Task: estimate the RPA@r2SCAN result for Ti2MoC2 in P-6m2.
Answer: enthalpy of formation -0.50 eV atom⁻¹

Task: estimate the optB86b-vdW result for ZrS3 (zirconium trisulfide) in #11.
Answer: enthalpy of formation -1.33 eV atom⁻¹
Measurements on it find a formation enthalpy of -619.8 kJ/mol (powder, assessed value from Chemical Thermodynamics of Zirconium).